Computed values

| formula | symmetry | system | functional | remark | result | expt. |
|---|---|---|---|---|---|---|
| CaC2 (calcium dicarbide) | Immm | - | r2SCAN | without LO-TO splitting | maximum zone-center phonon frequency (no LO-TO splitting) 1930 cm-1 | CaC2 (I4/mmm): highest zone-centre phonon = 1864 cm⁻¹ (powder, Raman at room temperature) |
| In2Pd4YSr | P-6m2 | - | r2SCAN | - | G 29.8 GPa; modulus of elasticity in tension 78.5 GPa; negative ratio of transverse to axial strain 0.32; volumetric mass density 7.95 g/cm³; B 67.9 GPa; universal anisotropy index A^U 0.27 | - |
| Rh2LaGe2 | I4/mmm | - | r2SCAN | - | G 70 GPa; modulus of elasticity in tension 176 GPa | - |
| UAc6S12 | R-3 | - | r2SCAN+rVV10 | - | Vzz(Ac) -24.6 ×10²¹ V/m²; electric field gradient asymmetry η at the actinium nucleus 0.43; Vzz(U) 20.8 ×10²¹ V/m²; electric field gradient asymmetry η at the uranium nucleus 0.00 | - |
| Pt2RuSc3Ge3 | Amm2 | - | r2SCAN | - | C44 87.9 GPa; C55 78.4 GPa; C66 78.6 GPa | - |
| GaIn2Ba2 | C2/m | - | r2SCAN | - | C46 -1.4 GPa | - |
| CdI2-type hafnium(IV) telluride | - | mobile electrons | r2SCAN + spin-orbit coupling | The undoped crystal's own electrons and holes change the coefficient by 10 μV/K or more up to 10²¹ per cm³ at 300 K, up to 10²¹ at 600 K and up to 10²¹ at 900 K, and the second set's often at heavier doping and lower temperature too. Those values hang on the overlap, and on giving electrons and holes the same relaxation time. r2SCAN can close a real gap. HSE06 gives these bands no gap | thermoelectric power at 600 K and a carrier density of 1e+18 cm⁻³ -38 uV/K; thermoelectric power at 600 K and a carrier density of 1e+19 cm⁻³ -38 uV/K; thermoelectric power at 600 K and a carrier density of 1e+20 cm⁻³ -43 uV/K; thermoelectric power at 600 K and a carrier density of 1e+21 cm⁻³ -54 uV/K | - |
| SbO2F | Cc | O_i defect | r2SCAN with HSE06 band edges | - | zero-phonon energy for hole capture at a centre of charge 0 1.65 eV; reorganisation energy λ for hole capture by a centre of charge 0 0.95 eV; classical barrier for nonradiative hole capture in charge state 0 0.13 eV; vertical emission energy for radiative hole capture by the 0 state 0.70 eV | - |
| CaHfAs2 | R-3m | - | r2SCAN | - | R(450 nm) 29 %; R(550 nm) 48 %; R(633 nm) 46 %; R(650 nm) 46 % | - |
| NaCl-type dysprosium monoselenide | - | - | r2SCAN | - | colour parameter L* 84; color coordinate a* 1; CIELAB b* (+ yellow, − blue) 46; metric chroma C*ab 46 | - |
| VNb2O6 | P42/mnm | Ta_V defect, site fraction 1/4 | r2SCAN | not the ground state | largest local magnetic moment (spin contribution) 1.823 Bohr magnetons | - |
| Bi3CeK3S8 | R-3m | - | r2SCAN | - | r2SCAN band gap before spin-orbit correction 1.23 eV | - |
| Gd2GeAt2 | P-3m1 | - | r2SCAN+rVV10 | - | magnetic moment 0.00 μB per atom | - |
| Mg2Y Laves phase (10-11) surface | - | terminated by half a plane of Mg over 2 Mg | r2SCAN | - | E_surf 1.01 J/m2 | - |
| GaAlZn2Ag2Se6 | P1 | - | PBEsol | doubtful: the gap is so narrow that the bands may be inverted | mh* (harmonic average over directions) 0.819 m_e | - |
| Zn4S2SeTe | C2 | - | r2SCAN | - | relative energy E_rel (reference: I-42m ordering) -10.94 meV/atom | - |